Rb (Im-3m), at 6 GPa by DFT (LDA) (remark: doubtful) => mean linear thermal expansion coefficient at 300 K 2.359 10⁻⁶/K, mean Grüneisen parameter at 300 K 0.140 [experimental value: Rb (Im-3m) at ambient pressure: Grüneisen parameter 1.26 (295 K, from the measured piston-displacement P-V-T equation of state); Rb (body-centered cubic, Im-3m) at ambient pressure: linear thermal expansion coefficient 90 10⁻⁶/K]